Simulation summary

Task: estimate the r2SCAN + SOC result for MoCoGa (I4mm, No. 107).
Answer: local orbital moment on Mo for spin quantisation along the c axis -0.002 Bohr magnetons, local orbital moment on Co for spin quantisation along the c axis 0.035 Bohr magnetons, local orbital moment on Mo for spin quantisation along the a axis 0.005 Bohr magnetons and local orbital moment on Co for spin quantisation along the a axis 0.038 Bohr magnetons

Task: estimate the vdW-DF result for HfI2Cl (Ama2, No. 40) (remark: doubtful).
Answer: D(E) averaged from about 0.4 eV below to about 0.4 eV above E_F 0.519 states/eV per atom

Task: estimate the HSE06 result for K2Ge2H4ICl (Pm, No. 6).
Answer: calculated band gap 3.10 eV

Task: estimate the r2SCAN result for LaYMgIn (F-43m, No. 216).
Answer: color coordinate L* 81, a* value 0.00, CIELAB b* 2 and CIE 1976 a,b chroma 2

Task: estimate the HSE06 + SOC result for MgZn2As2 (P-3m1, No. 164).
Answer: undoped a-axis Seebeck coefficient at 300 K -609 μV K⁻¹, undoped a-axis Seebeck coefficient at 600 K -359 μV K⁻¹, undoped a-axis Seebeck coefficient at 900 K -271 μV K⁻¹, Seebeck tensor component S_cc at 300 K without doping -729 μV K⁻¹, Seebeck tensor component S_cc at 600 K without doping -398 μV K⁻¹ and Seebeck tensor component S_cc at 900 K without doping -284 μV K⁻¹

Task: estimate the HSE06 result for rock salt yttrium nitride (temperature: 300).
Answer: lattice thermal conductivity along the most conductive direction at 300 K from the Boltzmann transport equation with HSE06 21.26 W/m·K, direction-averaged LTC in the isotopically pure limit at 300 K (phonon BTE at the HSE06 level) 21.26 W/m·K, relative weight of the four-phonon channel in the scattering of phonons that carry heat, from HSE06-based Boltzmann transport at 300 K 8.2 %, phonon mean free path at 50% cumulative lattice thermal conductivity at 300 K (BTE, HSE06) 36.2 nm, phonon thermal conductivity along a at 300 K from the BTE with HSE06 force constants 21.26 W/m·K and bb component of the lattice thermal conductivity tensor at 300 K (BTE with HSE06 force constants) 21.26 W/m·K

Q: What does r2SCAN give for La4PtGa3 (Pmm2, No. 25)?
A: The 5d-projected local density of states at the Fermi level per eV per lanthanum atom is 0.97, the 4f-projected local density of states at the Fermi level per eV per lanthanum atom is 0.10, the 5d-projected local density of states at the Fermi level per eV per platinum atom is 0.21, the 4s-projected local density of states at the Fermi level per eV per gallium atom is 0.019 and the 4p-projected local density of states at the Fermi level per eV per gallium atom is 0.56.

Q: What does r2SCAN give for SrLa2S2F4 (I4/mmm, No. 139)?
A: The pressure coefficient of the band gap dE_g/dP is -14.0 meV/GPa, the calculated ∂E_g/∂(ln V) is 1.28 eV, the calculated derivative of the smallest direct gap with respect to ln V is 1.28 eV and the incompressibility K is 91.6 GPa.

Task: estimate the r2SCAN+U result for MnV2TeO7 (P-1, No. 2).
Answer: VB effective density of states at 300 K 2.7e+20 cm^-3, splitting between the top valence band and the next same-spin band 0.07 eV and separation of the valence-band edges of the two spin channels 1.94 eV

Q: What does r2SCAN+rVV10 give for α-germanium telluride?
A: The atomic volume is 27.2 Å^3/atom.
When GeTe (Fm-3m) is measured, the volume is 27.16 Å³/atom (diffraction).

Task: estimate the r2SCAN result for HfWMn4 (F-43m, No. 216).
Answer: bulk modulus K 115 GPa

Q: What does r2SCAN+rVV10 give for Na3Tl4AgI8 (R-3m, No. 166)?
A: The closest Ag–I contact distance is 3.11 angstrom, the closest Na–I contact distance is 3.19 angstrom and the closest Tl–I contact distance is 3.45 angstrom.

Q: What does r2SCAN give for the (100) surface of Mn3Co4Ga (I4/mmm) (7.9 Å film)?
A: The surface formation energy is 2.20 J/m2.

Task: estimate the HSE06 with r2SCAN's spin-orbit shift result for WSi2N4 on MoTeSe.
Answer: calculated energy gap of MoTeSe 1.592 eV and calculated energy gap of WSi2N4 2.730 eV

Q: What does r2SCAN+D3(BJ) give for ZrPt2S2Se4 (P3m1, No. 156)?
A: The D(E) averaged from about 0.2 eV below to about 0.2 eV above E_F is 0.116 states/eV per atom.

Q: What does HSE06 give for Hf2Sn (I4/mcm, No. 140)?
A: The formation energy is -0.37 eV/atom.

Task: estimate the r2SCAN result for Sr3Ga4 (Cmcm, No. 63).
Answer: Ga 4s orbital occupancy per atom 1.3, Ga 4s-band center vs. E_F (occupied states) -6.00 eV, Ga 4p orbital occupancy per atom 2.6 and Ga 4p-band center vs. E_F (occupied states) -1.98 eV

Q: What does r2SCAN with HSE06 band edges give for a K-site vacancy in KSi2P3 (C2/c, No. 15) (site 8f at 0.08 0.19 0.07) (remark: further charges may be stable)?
A: The (0/-) level relative to the valence band maximum is 0.35 eV and the (0/-) level's depth below the conduction band minimum is 1.33 eV.

Task: estimate the PBEsol result for the (110) surface of MgHf3N (Cmcm) (12.5 Å film).
Answer: E_vac − E_F 3.33 eV

Q: What does r2SCAN give for Sr2PtCu3Sn4 (P-4m2, No. 115)?
A: The mean Bader charge on strontium atoms is 1.41 e, the mean Bader charge on platinum atoms is -1.24 e, the mean Bader charge on copper atoms is -0.39 e and the mean Bader charge on tin atoms is -0.10 e.

Q: What does r2SCAN+rVV10 shifted to the HSE06 gap give for Li3CuI4 (I-42m)?
A: The n_o(589 nm) is 1.94 and the refractive index n_c at 589 nm is 1.93.

Task: estimate the r2SCAN result for Ba3Ga2Sn4 (C2/m, No. 12).
Answer: atomic volume 32.4 Å^3/atom

Q: What does r2SCAN give for the (01-15) VW4 surface (R-3m, No. 166)?
A: The E_vac − E_F is 4.81 eV.

Q: What does r2SCAN give for melt-quenched amorphous Fe0.72Co0.17P0.11 (remark: a learned potential made the glass; some cells are partly ordered)?
A: The material density is 7.52 g cm⁻³.

Task: estimate the r2SCAN result for neodymium pentaphosphate (NdP5O14) (P2_1/c, No. 14).
Answer: bulk modulus K 57 GPa

Q: What does r2SCAN give for Cd4Be3Si3O12Se (P-43n, No. 218)?
A: The frequency of the strongest IR mode is 915 1/cm, the IR intensity of the most intense mode is 4481 km/mol, the total infrared intensity is 16090 km/mol and the highest polar LO phonon frequency is 1011 1/cm.

Task: estimate the r2SCAN+rVV10 with HSE06 band edges result for a Ca-site vacancy in Ca5Sn2As6 (Pbam, No. 55) (site 4g at 0.13 0.57 0).
Answer: (0/-) level relative to the valence band maximum 0.01 eV, (0/-) level's depth below the conduction band minimum 0.79 eV, (-/2-) level relative to the valence band maximum 0.05 eV and (-/2-) level's depth below the conduction band minimum 0.75 eV

Task: estimate the r2SCAN result for Sc2HfZrN4 (P2/m, No. 10).
Answer: atomic volume 11.6 Å^3/atom

Task: estimate the HSE06 result for Zr on Al's site next to interstitial H in wurtzite AlN (P63mc).
Answer: binding energy E_b for Fermi energy at the valence band edge (energy cost of separating the pair) -0.33 eV, binding energy E_b for Fermi energy at mid-gap (energy cost of separating the pair) 0.45 eV, binding energy E_b for Fermi energy at the conduction band edge (energy cost of separating the pair) 0.44 eV and binding energy E_b for neutral pair from neutral constituents (energy cost of separating the pair) 3.52 eV

Q: What does r2SCAN+rVV10 give for a random substitutional alloy of CdSn0.65Ge0.35As2 (I-42d, No. 122)?
A: The mixing energy is 5.1 meV per atom, the interaction parameter Ω is 0.089 eV per shared site, the D_calc is 5.63 g cm⁻³ and the V/V_Vegard − 1 is 0.0 %.

Q: What does r2SCAN+U give for Ba2FeWO6 (Immm, No. 71)?
A: The Ba 5p orbital occupancy per atom is 5.9, the VBM-referenced center of mass of the occupied Ba 5p partial DOS is -12.07 eV, the Fe 3d orbital occupancy per atom is 6.1, the VBM-referenced center of mass of the occupied Fe 3d partial DOS is -3.67 eV, the W 5d orbital occupancy per atom is 3.0 and the VBM-referenced center of mass of the occupied W 5d partial DOS is -5.61 eV.

Task: estimate the r2SCAN result for Nb6AlTe (Pm-3).
Answer: bulk modulus K 172 GPa